Computed values

PbVO3Cl in C2/m, no. 12 by HSE06 → computed least direct gap 2.78 eV [experiment: PbVO3Cl (Pnma): band gap = 2.25 eV (powder, diffuse reflectance)]
Ba2TaNb4O9 in P4/mmm by r²SCAN → density 7.54 g/cm³, energy above competing phases -8 meV/atom, cohesive energy 6.80 eV/atom, states at Fermi level 0.14 per eV per atom
AlSbI6 in C2/m by r2SCAN+D4 → frequency of ¹²¹Sb's highest NQR line 78.4 MHz
SrCuH3 in Pm-3m, no. 221 by HSE06 → computed band gap 0.00 eV
CaB2O4 in P21/c, no. 14 by an optimally tuned hybrid (PBE-based) → computed excess of the least direct gap over the band gap, by the optimally tuned hybrid 0.00 eV, tuned share of exact exchange at short range 34.9 %, spread of the Wannier function that it's tuned on 0.86 Å²
Cs2LiSbS4 in I-42m, no. 121 by r2SCAN+rVV10 → density 3.66 g/cm³, cohesive energy 3.32 eV/atom
GeSi5 in I-4m2, no. 119, under biaxial strain of -0.5% in the (110) plane by GFN1-xTB (tight binding) → computed band gap 0.43 eV
LuAlF6 in Pn-3, no. 201 by r²SCAN → computed band gap 7.58 eV
Rb2AuSn in Cmcm, no. 63 by r²SCAN → density 4.85 g/cm³, energy above competing phases 138 meV/atom, cohesive energy 2.26 eV/atom, states at Fermi level 0.57 per eV per atom
FeCo5 in P-6m2, no. 187, (11-20) facet, 4.9 Å thin film by r²SCAN (remark: doubtful: it includes the strain energy of another functional's geometry) → surface energy 2.37 J/m²
LiMgAlAs2 in P3m1 by r²SCAN → volume 20.6 Å³ per atom
CaPdAs in Pnma, no. 62 by r²SCAN → density 6.23 g/cm³, energy above competing phases 13 meV/atom, cohesive energy 4.06 eV/atom, states at Fermi level 0.47 per eV per atom
rhombohedral AlF3, external pressure of 5 GPa by mBJ → computed band gap 11.59 eV [experiment: AlF3 (R-3c) at ambient pressure: band gap = 11.0 eV (approximate value)]
CsAu in Pm-3m by PBEsol → density 7.664 g/cm³, mean distance to the nearest neighbour 3.594 Å, lattice constant a 4.150 Å, mean distance from the Au site to its 8 nearest neighbours 3.594 Å [experiment: density = 7.065 g/cm³ (CsCl type), a = 4.258 Å (single crystal, single-crystal structure refinement)]
NaO2 in P21/c, no. 14 by r²SCAN → density 2.30 g/cm³, energy above competing phases -41 meV/atom, cohesive energy 3.10 eV/atom [experiment: NaO2 (Fm-3m): density = 2.21 g/cm³]
Y4NiZn3 in Im-3m, no. 229 by r²SCAN → density 5.84 g/cm³, energy above competing phases 28 meV/atom, cohesive energy 3.55 eV/atom, states at Fermi level 0.73 per eV per atom